Simulation summary

Q: What does r2SCAN with spin–orbit coupling give for mobile holes (h⁺) in trigonal ordered HfSe1.5S0.5 (space group P-3m1) (remark: The undoped crystal's own electrons and holes change the coefficient by 10 μV/K or more up to 10¹⁹ per cm³ at 900 K, and the second set's often at heavier doping and lower temperature too. Those values hang on the gap, and on giving electrons and holes the same relaxation time. r2SCAN usually makes a gap too narrow. HSE06 gives these bands a gap of 1.05 eV)?
A: The Seebeck coefficient at 900 K (doping 1e+18 per cm³) is 184 μV/K, the Seebeck coefficient at 900 K (doping 1e+19 per cm³) is 421 μV/K, the Seebeck coefficient at 900 K (doping 1e+20 per cm³) is 262 μV/K and the Seebeck coefficient at 900 K (doping 1e+21 per cm³) is 100 μV/K.

Task: estimate the DFT-r2SCAN result for a neutral C-on-Al antisite in Zr4AlC3 (space group P63/mmc) (48-atom cell, from the pure elements).
Answer: defect formation energy 2.5 eV

Task: estimate the DFT-r2SCAN result for orthorhombic HfCuKF7 (space group Cmcm).
Answer: elastic constant (C44) 21.8 GPa, elastic constant (C55) 14.1 GPa and elastic constant (C66) 12.9 GPa

Q: What does DFT-HSE06 give for monoclinic CuPS3 (space group C2/m)?
A: The calculated band gap is 1.7 eV.
As measured, CuPS3 (P42/mnm) has a band gap of 2.2 eV (298 K, UV-vis diffuse reflectance).